First-principles data

CsB2O3F in P3 by HSE06 hybrid DFT => calculated smallest direct gap 6.72 eV, D_calc 3.64 g/cm3
VCl3 (vanadium(III) chloride) in R-3 by revPBE => calculated Eg 0.00 eV; vs experiment: VCl3 (R-3): band gap 2.08 eV (film, 1 layer, 4.3 K, scanning tunnelling spectroscopy)
BaSrTi2O6 in Imm2, +1.5% biaxial strain in the (001) plane by DFT (PBEsol) => a-axis lattice constant 5.664 Å, lattice constant b 7.961 Å, c 5.551 Å, D_calc 5.529 g/cm3, ⟨dNN⟩ 2.062 Å, minimum first-shell distance around Ba 2.716 Å
Ba3Al2Si4 in P-3m1 by r2SCAN meta-GGA => modulus of rigidity 39 GPa, Young's modulus of elasticity 94 GPa